Computed values

Nd₃CuSnSe₇ (space group P6₃, hexagonal) was studied in HSE, where its cell volume per atom equals 25.6 Å³/atom.
Within r²SCAN, LaAgIn₃ (space group C2/m, monoclinic) is found to have a 450 nm reflectance of 65 %, a 550 nm reflectance of 66 %, a 633 nm reflectance of 66 % and a 650 nm reflectance of 66 %.
Within r²SCAN, Mn₂AuAl (space group Fm-3m, cubic) is found to have a cell volume per atom of 15.4 Å³/atom.
LaPd7 (space group Fm-3m) was studied in r²SCAN, where its free-carrier plasma frequency equals 3.51 eV, its root mean square (RMS) electron velocity on the Fermi surface equals 3.00 ×10⁵ m/s and its ρ0 × λ equals 14.4 ×10⁻¹⁶ Ω m².
C₁₄H₁₂N₂O₈ (space group P-1, triclinic) was studied in r2SCAN+rVV10, where its bulk modulus B equals 28 GPa.
Within r²SCAN, PtAg₃ (space group P6₃/mmc, hexagonal) (P63/mmc symmetry prior to optimization) is found to have a calculated Eg of 0.00 eV.
Within r²SCAN, NpCo₂ (space group R3m, rhombohedral) is found to have a calculated Eg of 0.00 eV.
Within r²SCAN, Fe₂Pd₈Sn (space group C2/m, monoclinic) is found to have a Fermi-level density of states of 0.51 per eV per atom.
Within r2SCAN+rVV10 with HSE06 band edges, Co on Mg's site in MgCdTe2 (space group Pmc21) is found to have a 300 K emission peak width (FWHM) for capture of a VBM hole by the -1 charge state of 0.24 eV.
Within r²SCAN, NaMg2AlF8 (space group Cmmm) is found to have a hull distance of 32 meV/atom, a cohesive energy of 4.95 eV atom⁻¹ and a mass density of 3.15 g/cm^3.
F-43m ZnTe(110) on P-4m2 CdZnTe2(100) [zincblende (110)], fit 4 was studied in r2SCAN+rVV10 (remark: this method missed its lab check), where its VBM of ZnTe relative to CdZnTe₂ equals -0.28 eV and its CBM of ZnTe relative to CdZnTe₂ equals 0.18 eV.
Within r²SCAN, BiGaO₃ (space group Pnma, orthorhombic) is found to have a hull distance of 74 meV/atom, a cohesive energy of 4.36 eV atom⁻¹, a mass density of 9.30 g/cm^3 and a formation energy per atom including spin-orbit coupling of -1.526 eV atom⁻¹.
Within MACE-MPA-0+D3(BJ) (machine-learned potential), YBO₂Se (space group Cmc2₁, orthorhombic) (+2.4% uniaxial strain parallel to [010]) is found to have a strain-induced change in total energy of 1.345 meV/atom and a σ_uniaxial (tensile > 0) of 0.914 GPa.
Ti5Co4Al (space group P4/mmm) (-3% biaxial strain in the (110) plane, other dimensions held) was studied in r²SCAN (remark: doubtful), where its DOS within ~0.2 eV of EF equals 0.672 states/eV per atom and its spin polarization near EF equals 43.10 %.
Within HSE, the (11-20) surface of CaCo₂F₆ (space group P-31m, trigonal) (2 F termination above F, from the bulk band edges) is found to have a surface electron affinity of 2.52 eV.
In experiments on SnS2 (P-3m1), the electronic permittivity is 5.7 (along c). Within r2SCAN+rVV10 and r2SCAN, SnS2 (space group R-3m) is found to have a Raman shift of the strongest line of 317 cm⁻¹, a percentage contribution of the strongest mode to the total integrated Raman intensity of 98, a scattering efficiency of the strongest Raman line of 6200 ×10⁻⁹ per cm per sr, a spectrally integrated Raman efficiency (all bands) of 6400 ×10⁻⁹ per cm per sr and a Tr(ε∞)/3 of 6.69.
IrAsCl₂ (space group P3m1, trigonal) was studied in r2SCAN shifted to the HSE06 gap+SOC, where its refractive index extrapolated to infinite wavelength equals 2.54, its electronic part of the relative permittivity (εel) equals 6.46, its n(589 nm) equals 2.72, its static electronic birefringence equals 0.149, its birefringence at 589 nm equals 0.224 and its Abbe number Vd equals 10.
HfZr3C4 (space group Pm-3m) was studied in r²SCAN (remark: metallic, and in good metals electrons carry most of the heat), where its electronic part of the thermal conductivity at 300 K derived from the electrical resistivity via the W–F law equals 40 W/m·K, its K/μ equals 1.32, its longitudinal sound velocity vL equals 7.66 km s⁻¹, its shear sound velocity equals 4.70 km s⁻¹, its Debye-averaged speed of sound equals 5.19 km s⁻¹, its ΘD equals 658 K and its lower limit of lattice thermal conductivity equals 1.7 W/m·K.
Within r²SCAN, Sn₇GeO₁₆ (space group Immm, orthorhombic) is found to have a largest principal value of the r2SCAN BTE lattice thermal conductivity tensor at 300 K of 28.99 W/m·K.
Within r²SCAN, Ti₈MoWRh₆ (space group I4/mmm, tetragonal) is found to have a DOS within ~0.4 eV of EF of 0.871 states/eV per atom.
Mg₄Ta₃NbN₈ (space group R-3m, rhombohedral) was studied in r²SCAN, where its Ta 5d projected DOS at the Fermi level (states/eV per Ta atom) equals 0.67, its Nb 4d projected DOS at the Fermi level (states/eV per Nb atom) equals 0.97 and its N 2p projected DOS at the Fermi level (states/eV per N atom) equals 0.15.
RaMgPH (space group P3m1, trigonal) was studied in SOGGA, where its electron effective mass equals 0.30 mₑ.
RbAu₂PS₄ (space group I222, orthorhombic) was studied in r2SCAN+rVV10, where its energy separation ΔE to the next valence band equals 0.56 eV.
Within r2SCAN+SOC, VRhGa₂ (space group Fm-3m, cubic) is found to have an orbital moment of V for a-axis magnetisation of -0.006 μ_B and an orbital moment of Rh for a-axis magnetisation of 0.008 μ_B.
Sr₂LaBiO₆ (space group C2/m, monoclinic) was studied in r²SCAN, where its bulk modulus B equals 117 GPa.
Pd₃Cu₃B (space group Fd-3m, cubic) was studied in r²SCAN (remark: metallic, and in good metals electrons carry most of the heat), where its K/μ equals 3.20, its longitudinal sound velocity vL equals 5.12 km s⁻¹, its shear sound velocity equals 2.41 km s⁻¹, its Debye-averaged speed of sound equals 2.71 km s⁻¹, its ΘD equals 349 K and its lower limit of lattice thermal conductivity equals 1.0 W/m·K.
Within r2SCAN+rVV10 shifted to the HSE06 gap, Sb3O4F (space group Cc) is found to have an energy at which direct absorption first reaches 1 per micrometre of 3.75 eV, a calculated onset energy in excess of the band gap Eg of 0.20 eV, an energy at which direct absorption first reaches 10 per micrometre of 4.27 eV, an α_dir(589 nm) of 0.00 per μm and a theoretical maximum power conversion efficiency of a 0.5 μm thick solar cell from direct absorption of 0.4 %.
Within HSE, the (102) surface of MgZn3Te4 (space group I-42m) (ending in MgZn3Te4 over MgZn3Te4, from the bulk band edges) is found to have a valence band maximum below the vacuum level of 5.82 eV.
In₇RhGeO₈ (space group F-43m, cubic) was studied in r²SCAN (remark: signs depend on the cell's orientation), where its electro-optic coefficient r41 equals -5.15 pm/V.
Cu₂O₃ (space group R-3c, rhombohedral) was studied in r²SCAN, where its cell volume per atom equals 9.4 Å³/atom.
Within r2SCAN with HSE06 band edges, a Cl_{O} center in Ba₂Hf₃O₈ (space group C2/m, monoclinic) (site multiplicity 4, Wyckoff letter i, coordinates 0.4, 0, 0.53) (remark: further charges may be stable) is found to have a ZPL energy for hole capture by the 0 charge state of 4.90 eV, a dFC (hole capture, initial charge state 0) of 1.26 eV, an average phonon energy for hole capture in charge state 0 of 56 meV, a lower bound on the Huang–Rhys factor S for hole capture in charge state 0 of 22.7, a classical barrier ΔEb for non-radiative hole capture in the 0 charge state of 2.63 eV and a peak photon energy emitted if hole capture by the 0 charge state is radiative of 3.64 eV.
Within HSE, K₃Pb₂USe₆ (space group C2/m, monoclinic) is found to have a calculated direct gap Eg^dir of 1.91 eV.